Values from experiment

[lab-measured] NH4H2AsO4 (tetragonal, paraelectric, I-42d, Z = 4): cell volume V = 456.9 Å³, or 9.52 Å³ per atom
[lab-measured] Zn (P63/mmc, 2 atoms per cell): cell volume V = 30.21 Å³, or 15.10 Å³ per atom
[lab-measured] C8H8O5 (P-1, 42 atoms per cell, 100 K, diffraction): cell volume V = 410.2 Å³, or 9.77 Å³ per atom
[lab-measured] BaGa2Ge2O8 (C2/c, Z = 8, diffraction): cell volume V = 1628 Å³, or 15.65 Å³ per atom
[lab-measured] MnCO3 (calcite-type, R-3c, hexagonal axes, 30 atoms per cell, crystal structure refinement from earlier work): cell volume V = 307.8 Å³, or 10.26 Å³ per atom
[lab-measured] FeCr2S4 (Fd-3m, Z = 8, 295 K, high-resolution synchrotron powder diffraction): cell volume V = 999.4 Å³, or 17.85 Å³ per atom
[lab-measured] Ba2UP2O10 (C2/m, 30 atoms per cell, 293 K, diffraction): cell volume V = 460.6 Å³, or 15.35 Å³ per atom
[lab-measured] PbS (Fm-3m, Z = 4, 200 K, diffraction): cell volume V = 207.9 Å³, or 25.98 Å³ per atom
[lab-measured] Bi3Se4 (R-3m, hexagonal axes, 21 atoms per cell): cell volume V = 655.1 Å³, or 31.19 Å³ per atom
[lab-measured] Rb2KAlF6 (elpasolite (ordered double perovskite), Fm-3m, 40 atoms per cell, single crystal, 293 K, single-crystal X-ray diffraction): cell volume V = 656 Å³, or 16.40 Å³ per atom
[lab-measured] C9H5F3MoO3 (P1, 21 atoms per cell, 123 K, diffraction): cell volume V = 253.4 Å³, or 12.06 Å³ per atom
[lab-measured] BaEu2ZnO5 (Pnma, Z = 4, powder X-ray Rietveld refinement): cell volume V = 521.2 Å³, or 14.48 Å³ per atom